First-principles data

hexagonal BrCdCl (space group P6_3mc)
functional: hybrid DFT (HSE06)
calculated min. direct gap: 4.20 eV

tetragonal barium iron tantalate (Ba2FeTaO6) (space group P4/mmm)
functional: hybrid DFT (HSE06)
calculated min. direct gap: 2.74 eV

Mg2PbP2 (space group Pnma)
functional: hybrid DFT (HSE06)
calculated min. direct gap: 1.31 eV

trigonal LuMg2InTe5 (lutetium magnesium indium telluride) (space group P3m1)
functional: hybrid DFT (HSE06)
calculated min. direct gap: 1.18 eV

Cs2MgTeS (space group Ima2)
functional: HSEsol
calculated min. direct gap: 3.39 eV
mass density: 3.91 g/cm³
ΔE vs. competing phases: 44 meV atom⁻¹

rhombohedral AsO3Tl (space group R-3)
functional: hybrid DFT (HSE06)
calculated min. direct gap: 4.24 eV
mass density: 5.95 g/cm³
ΔE vs. competing phases: -40 meV atom⁻¹

monoclinic Ni2FeCl7 (nickel iron chloride) (space group C2/m)
functional: r2SCAN+rVV10
calculated min. direct gap: 1.23 eV

trigonal BrInSb2Se4 (space group P3m1)
functional: hybrid DFT (HSE06)
calculated min. direct gap: 0.90 eV
experiment: BrInSb2Se4 (C2/m): band gap 1.35 eV (UV-vis diffuse reflectance)